Calculated properties

SrSO4·H2O (P32) by r2SCAN+rVV10 => formation energy -2.00 eV/atom
NbLi2KS4 (I-42m) by r2SCAN+D3 => calculated Kane energy of the transition across the least direct gap 1.08 eV
zinc-blende aluminum arsenide (F-43m) by GFN1-xTB (tight binding) => volume 21.7 Å³/atom [observed: volume = 22.67 Å³/atom (diffraction)]
VZr2Sb (I-42m), non-spin-polarized by r2SCAN meta-GGA => volume 20.5 Å³/atom
KP8 (P1) by r2SCAN+rVV10 => volume 26.1 Å³/atom
ThGdO2N (P3m1) by r2SCAN+rVV10 => density 9.65 g/cm³, energy above competing phases 132 meV/atom, cohesive energy 7.41 eV/atom
thorium oxysulfide (ThOS) (P4/nmm) by an optimally tuned hybrid with spin-orbit coupling => calculated band gap 2.25 eV [observed: optical gap = 2.22 eV (at an unstated temperature, by optical absorption, on a single crystal)]
Mn2F5 (C2221) by r2SCAN+U => density 3.96 g/cm³, energy above competing phases 6 meV/atom [observed: Mn2F5 (phase not stated): density = 3.86 g/cm³ (powder, directly measured, not X-ray)]
AuKTe (P63/mmc) by HSE06+D3 => calculated least direct gap 0.13 eV, density 7.04 g/cm³, energy above competing phases -42 meV/atom
VPd3 (Fmmm) by r2SCAN meta-GGA => calculated band gap 0.00 eV
Rb3Mo2I9 (R3m) by r2SCAN+rVV10 => volume 40.0 Å³/atom
Ge3Si (R-3m) by HSE03 => calculated band gap 0.76 eV
MgBaTe2 (R-3m) by r2SCAN+rVV10 => density 5.11 g/cm³, energy above competing phases 97 meV/atom, cohesive energy 3.74 eV/atom
Ir3SnO8 (P2/m), neutral H interstitial, 24-atom cell, from the pure elements by DFT (PBE) (remark: doubtful: it includes the strain energy of another functional's geometry) => formation energy 0.17 eV
MoH2 (P63mc) by r2SCAN meta-GGA => formation energy 0.07 eV/atom
defect chalcopyrite zinc indium selenide by HSE06+D3(BJ) => calculated smallest direct gap 1.921 eV [observed: smallest direct gap = 1.82 eV (thiogallate, 300 K, optical)]
ScPd2Au (Pmmn) by r2SCAN meta-GGA => density 11.45 g/cm³, cohesive energy 4.72 eV/atom, states at Fermi level 0.39 per eV per atom
ThRhH6 (F-43m) by r2SCAN meta-GGA => magnetic moment 0.00 μB/atom
Mo3W (P4/mmm) by PET-MAD-S 1.6 (machine-learned potential) => volume 15.9 Å³/atom
vanadium tetrabromide (VBr4) (P-43m) by r2SCAN+U => density 3.21 g/cm³, energy above competing phases 46 meV/atom
TiTaS4 (P2/m) by r2SCAN meta-GGA => formation energy -1.35 eV/atom
CdPd2Ho2 (P4/mbm) by r2SCAN meta-GGA (remark: 4f moments left out) => magnetic moment 0.00 μB/atom
ScAg2Al (Fm-3m) by PET-OMAD-S (machine-learned potential) => bulk modulus 97 GPa
TaSrN2 (R-3m) by a learned potential, Reuss's bound at 300 K, on a structure that the potential relaxed and DFT didn't => Reuss bulk modulus at 300 K by a learned potential 190.5 GPa
TlPt6Ge (I-42m) by r2SCAN meta-GGA => density 18.64 g/cm³, energy above competing phases 57 meV/atom, cohesive energy 5.16 eV/atom, states at Fermi level 0.53 per eV per atom
IBr (Cmcm) by r2SCAN+D4, averaged at 300 K => mean hole mass 1.64 mₑ
KBeCl3 (R3m) by HSE06 hybrid DFT => formation energy -1.76 eV/atom
CsLuHf2O6 (P-1) by r2SCAN+rVV10 => volume 17.2 Å³/atom
IrRuEuAs2 (P4/nmm) by r2SCAN meta-GGA => calculated band gap 0.00 eV
tetradymite (Bi2Te2S) by r2SCAN+D4 => density 7.26 g/cm³, energy above competing phases -11 meV/atom [observed: density = 7550 kg/m³ (tetradymite)]
Ir4Fe (I4/mmm) by r2SCAN meta-GGA => volume 13.8 Å³/atom
TaPt2Ga (Fm-3m) by DFT (PBEsol) => lowest optical phonon at the zone centre (negative if imaginary) 32.15 cm⁻¹